First-principles data

inverse Heusler Fe$_2$CoSi (F-43m), -0.75% biaxial strain in the (001) plane
functional: SCAN
density of states within about 0.2 eV of the Fermi energy: 0.308 states/eV per atom
Fermi velocity averaged over the Fermi surface: 4.986 10⁵ m/s
degree of spin polarisation around E$_F$: 78.01 %
maximum site-projected spin moment: 2.775 μ_B

YWN$_3$ (P2$_1$/m), Zr$_{Y}$
functional: r²SCAN with HSE06 band edges
(1+/0) defect level above the top of the valence band: 2.36 eV
(1+/0) defect level below the bottom of the conduction band: 0.02 eV

Ba$_2$Bi$_2$O$_7$ (Imma), Cl$_{O}$, site 4e at 0 0.25 0.85
functional: HSE06
remark: further charges may be stable
(1+/0) defect level above the top of the valence band: 1.42 eV
(1+/0) defect level below the bottom of the conduction band: 0.01 eV

zinc blende TaC
functional: mBEEF
cell volume per atom: 13.7 Å3/atom
measured: TaC (Fm-3m): volume = 11.04 Å³/atom (diffraction)

PbCdSn$_2$Se$_4$ (P2/m), +1.5% uniaxial strain along [100], other dimensions held
functional: PET-MAD-S 1.6 (machine-learned potential)
min. optical phonon freq. at Γ (imag. as negative): -30.64 cm^-1

Ca$_3$MgSc$_3$Se$_8$ (R-3m)
functional: r2SCAN
closest Sc–Se contact distance: 2.73 Å
closest Mg–Se contact distance: 2.76 Å
closest Ca–Se contact distance: 2.90 Å

CdS (P3m1)
functional: HSE06
calculated density: 4.696 g/cm³
mean distance to the closest neighbouring atom: 2.550 Å
unit cell dimension a: 4.165 Å
lattice parameter c: 34.00 Å
average Cd-site bond length (4 nearest neighbors): 2.551 Å
measured: CdS (hexagonal, P63mc): density = 4.82 g/cm³ (298 K)

B4 ZnO, Cl$_{O}$–Sn$_{Zn}$
functional: PBE0
pairing energy (Cl$_{O}^{1+}$ + Sn$_{Zn}^{2+}$ → (Cl$_{O}$–Sn$_{Zn}$)$^{3+}$, > 0 is attractive): -1.22 eV

Li$_4$Y$_3$PaSe$_8$ (R-3m)
functional: r2SCAN
abs(m$_{spin}$) on Pa (SOC): 1.10 μ_B

Ni2TiO4 (Fd-3m), at 600 K
functional: r²SCAN+U
percentage ratio of third-order to harmonic forces under classical thermal sampling: 24
percentage of the inverse lifetime of heat-carrying phonons due to four-phonon collisions: 7
wave-like tunneling share of κ$_L$ in percent: 7

CdPdF$_6$ (R-3), Li$_{Cd}$
functional: r²SCAN with HSE06 band edges
remark: further charges may be stable
free-to-bound emission linewidth at 300 K (electron capture in charge state 0): 0.52 eV

Ca$_3$GeSi$_2$O$_9$ (P-1)
functional: r2SCAN
highest infrared-active longitudinal optical mode frequency: 1073 cm^-1

CdI2-type MnI$_2$
functional: optB86b-vdW
cell volume per atom: 32.8 Å3/atom

La$_3$Cu$_4$Sb$_4$O$_2$ (I4/mmm)
functional: r2SCAN
mean Bader effective charge Q$_B$ of La: 1.83 e
mean Bader effective charge Q$_B$ of Cu: -0.03 e
mean Bader effective charge Q$_B$ of Sb: -0.66 e
mean Bader effective charge Q$_B$ of O: -1.36 e

PuHCl$_6$ (C2/c)
functional: r²SCAN+rVV10
energy above hull (E$_{hull}$): 112 meV/atom
cohesive energy: 3.16 eV/atom
calculated density: 3.39 g/cm³
formation enthalpy with spin-orbit coupling: -1.452 eV/atom

NaB12CP (Ima2)
functional: r2SCAN
V$_{zz}$ at the P nucleus: 4.68 ×10²¹ V/m²
asymmetry parameter of the electric field gradient at P: 0.02